Calculated properties

In experiments on K2AgSb (C2221), the volume is 33.97 Å³/atom (diffraction). r²SCAN+rVV10 predicts that K2AgSb (space group No. 63) has an atomic volume of 33.3 Å^3/atom.

r²SCAN+rVV10 predicts that CsK4CuSb2 (space group No. 166) has an atomic volume of 36.3 Å^3/atom.

r²SCAN+rVV10 predicts that YAs2O4I (space group No. 38) has an atomic volume of 17.1 Å^3/atom.

In the lab, Li2AuGe (F-43m) shows a volume of 14.68 Å³/atom (diffraction). GGA-PBEsol gives Li2AuGe (space group F-43m) an atomic volume of 14.5 Å^3/atom.

GGA-PBE gives ZrNbB2 (space group No. 38) an atomic volume of 12.5 Å^3/atom.

r²SCAN+D4 predicts that Al2(CN2)I4 (space group No. 12) has an atomic volume of 33.7 Å^3/atom.

GGA-PBEsol gives LaC6 (space group No. 191) an atomic volume of 11.0 Å^3/atom.

Experimentally, unstrained V (Im-3m) has a volume of 13.85 Å³/atom (300 K, diffraction). PET-OMat-S (machine-learned potential) gives bcc vanadium (+0.5% strain applied along the [001] axis) an atomic volume of 13.5 Å^3/atom.

GGA-PBEsol gives Ca2YNbO6 (space group No. 146) an atomic volume of 13.3 Å^3/atom.

In the lab, HgTe (F-43m) shows a volume of 34.01 Å³/atom (diffraction). optB88-vdW predicts that HgTe (space group F-43m) has an atomic volume of 35.1 Å^3/atom.

r²SCAN gives Zn2NiCo2Se5 (space group No. 115) an atomic volume of 21.3 Å^3/atom.

Experiment gives Ag (Fm-3m) a volume of 16.87 Å³/atom (diffraction). GGA-PBE predicts that Ag (space group Fm-3m) has an atomic volume of 18.0 Å^3/atom.

GGA-PBE gives CsSrCl3 (space group Cmcm) an atomic volume of 35.8 Å^3/atom.

r²SCAN gives Pd2CdTe (space group I4/mmm) an atomic volume of 18.5 Å^3/atom.

r²SCAN predicts that TaWCu2 (space group No. 225) has an atomic volume of 14.2 Å^3/atom.

r²SCAN+rVV10 predicts that Na2BeSnSe4 (space group No. 5) has an atomic volume of 25.1 Å^3/atom.

r²SCAN+U predicts that LiNiO2 (space group I41/amd) has an atomic volume of 8.2 Å^3/atom.

r²SCAN+rVV10 gives CuSnCl3 (space group No. 161) an atomic volume of 24.6 Å^3/atom.

In experiments on PdCd (P4/mmm), the volume is 16.64 Å³/atom (diffraction). GGA-PBEsol gives L10 PdCd an atomic volume of 16.6 Å^3/atom.

r²SCAN predicts that NaSr4N2I3 (space group No. 160) has an atomic volume of 27.9 Å^3/atom.

r²SCAN predicts that BaAl3Si (space group I4mm) has an atomic volume of 22.5 Å^3/atom.

r²SCAN+rVV10 predicts that Li2ScAgB4 (space group No. 187) has an atomic volume of 11.1 Å^3/atom.

GGA-PBE gives WSi2Ru (space group No. 225) an atomic volume of 13.6 Å^3/atom.

r²SCAN gives BaPbCl4 (space group No. 123) an atomic volume of 30.7 Å^3/atom.